{"compound": "hexagonal close-packed Na", "method": "PBEsol", "remark": "without LO-TO splitting", "highest optical phonon frequency at Γ [cm⁻¹]": 117}
{"compound": "cubic BaF2", "system": "at 6 GPa", "method": "PBEsol", "remark": "without LO-TO splitting", "highest optical phonon frequency at Γ [cm⁻¹]": 278, "experiment": "BaF2 (fluorite, Fm-3m) at ambient pressure: highest zone-centre phonon 240.9 cm⁻¹ (single crystal, 300 K, Raman spectroscopy)"}
{"compound": "vacancy-ordered double perovskite Rb2TiCl6", "space_group": "Fm-3m", "method": "PBEsol", "remark": "without LO-TO splitting", "highest optical phonon frequency at Γ [cm⁻¹]": 330}
{"compound": "LaScInN3", "space_group": "I4mm", "method": "PET-MAD-S 1.6 (machine-learned potential)", "remark": "without LO-TO splitting", "highest optical phonon frequency at Γ [cm⁻¹]": 569}
{"compound": "ScSn3Cl9", "space_group": "R-3", "method": "r2SCAN+rVV10", "remark": "without LO-TO splitting", "highest optical phonon frequency at Γ [cm⁻¹]": 314}
{"compound": "tetra-auricupride (AuCu)", "system": "+1.5% biaxial strain in the (001) plane, other dimensions held", "method": "EAM (force field)", "remark": "without LO-TO splitting", "highest optical phonon frequency at Γ [cm⁻¹]": 184}
{"compound": "hexagonal close-packed Ti", "system": "at 12 GPa", "method": "GFN1-xTB (tight binding)", "remark": "without LO-TO splitting", "highest optical phonon frequency at Γ [cm⁻¹]": 329}
{"compound": "LaN2", "space_group": "Fm-3m", "method": "LDA", "remark": "without LO-TO splitting", "highest optical phonon frequency at Γ [cm⁻¹]": 298}
{"compound": "ordered Sc0.75In0.25N", "space_group": "I4/mmm", "method": "PET-OMAD-S (machine-learned potential)", "remark": "without LO-TO splitting", "highest optical phonon frequency at Γ [cm⁻¹]": 523}
{"compound": "TiSiO4", "space_group": "F-43m", "system": "started as F-43m", "method": "SevenNet-0 (machine-learned potential)", "remark": "without LO-TO splitting", "highest optical phonon frequency at Γ [cm⁻¹]": 1060}
{"compound": "CaAl2Se4", "space_group": "I-4", "method": "PBEsol", "remark": "without LO-TO splitting", "highest optical phonon frequency at Γ [cm⁻¹]": 384}
{"compound": "LiPd", "space_group": "P-6m2", "method": "r2SCAN", "remark": "without LO-TO splitting", "highest optical phonon frequency at Γ [cm⁻¹]": 396}
{"compound": "Li2BaSnS4", "space_group": "I-42m", "method": "r2SCAN", "remark": "without LO-TO splitting", "highest optical phonon frequency at Γ [cm⁻¹]": 356}
{"compound": "W2Ta", "space_group": "P-3m1", "method": "EAM (force field)", "remark": "without LO-TO splitting", "highest optical phonon frequency at Γ [cm⁻¹]": 186}
{"compound": "stibnite (Sb2S3)", "space_group": "Pnma", "method": "r2SCAN+rVV10", "remark": "without LO-TO splitting", "highest optical phonon frequency at Γ [cm⁻¹]": 332}
{"compound": "AlB2N2P", "space_group": "I-4m2", "method": "MACE-MPA-0 (machine-learned potential)", "remark": "without LO-TO splitting", "highest optical phonon frequency at Γ [cm⁻¹]": 649}
{"compound": "K2(NO3)(N3)", "space_group": "Amm2", "method": "r2SCAN", "remark": "without LO-TO splitting", "highest optical phonon frequency at Γ [cm⁻¹]": 2142}
{"compound": "zinc-blende CdTe", "space_group": "F-43m", "system": "+2% biaxial strain in the (001) plane", "method": "LAK", "remark": "without LO-TO splitting", "highest optical phonon frequency at Γ [cm⁻¹]": 126, "experiment": "unstrained CdTe (F-43m): highest zone-centre phonon 141 cm⁻¹ (Raman scattering)"}
{"compound": "LiPN2", "space_group": "I-42d", "system": "at 15 GPa", "method": "PBEsol", "remark": "without LO-TO splitting", "highest optical phonon frequency at Γ [cm⁻¹]": 1081}
{"compound": "BaH2", "space_group": "Fm-3m", "method": "PET-OMAD-S (machine-learned potential)", "remark": "without LO-TO splitting", "highest optical phonon frequency at Γ [cm⁻¹]": 766}
{"compound": "TaVGe", "space_group": "P3m1", "method": "PET-MAD-S 1.6 (machine-learned potential)", "remark": "without LO-TO splitting", "highest optical phonon frequency at Γ [cm⁻¹]": 303}
{"compound": "chalcopyrite LiGaTe2", "space_group": "I-42d", "system": "at 0.5 GPa", "method": "PBEsol", "remark": "without LO-TO splitting", "highest optical phonon frequency at Γ [cm⁻¹]": 333, "experiment": "LiGaTe2 (I-42d) at ambient pressure: highest zone-centre phonon 340 cm⁻¹ (Raman and infrared spectra)"}
{"compound": "fluorite-type SrCl2", "system": "+3% biaxial strain in the (001) plane, other dimensions held", "method": "PBE+D3(BJ)", "remark": "without LO-TO splitting", "highest optical phonon frequency at Γ [cm⁻¹]": 178}
{"compound": "BaCO3", "space_group": "P63mc", "method": "r2SCAN", "remark": "without LO-TO splitting", "highest optical phonon frequency at Γ [cm⁻¹]": 1445, "experiment": "BaCO3 (Pnma): highest zone-centre phonon 1520 cm⁻¹ (unpolarised Raman)"}
{"compound": "RbLuHgSe3", "space_group": "Cmcm", "method": "r2SCAN+rVV10", "remark": "without LO-TO splitting", "highest optical phonon frequency at Γ [cm⁻¹]": 205}
{"compound": "In2GaN3", "space_group": "P-3m1", "system": "+3% biaxial strain in the (0001) plane", "method": "MACE-MPA-0 (machine-learned potential)", "remark": "without LO-TO splitting", "highest optical phonon frequency at Γ [cm⁻¹]": 485}
{"compound": "ZrTaNb2N4", "space_group": "P-6m2", "method": "PBEsol", "remark": "without LO-TO splitting", "highest optical phonon frequency at Γ [cm⁻¹]": 656}
{"compound": "Al4Sb3As", "space_group": "R3m", "method": "PBE", "remark": "without LO-TO splitting", "highest optical phonon frequency at Γ [cm⁻¹]": 347}
{"compound": "SrCd2As2", "space_group": "P-3m1", "method": "PBEsol", "remark": "without LO-TO splitting", "highest optical phonon frequency at Γ [cm⁻¹]": 170}
{"compound": "RuW2MoC4", "space_group": "Pmm2", "method": "PBEsol", "remark": "without LO-TO splitting", "highest optical phonon frequency at Γ [cm⁻¹]": 741}
{"compound": "CuAl", "space_group": "P213", "method": "PBEsol", "remark": "without LO-TO splitting", "highest optical phonon frequency at Γ [cm⁻¹]": 339}
{"compound": "Ba2BiCl", "space_group": "R-3m", "method": "r2SCAN+rVV10", "remark": "without LO-TO splitting", "highest optical phonon frequency at Γ [cm⁻¹]": 115}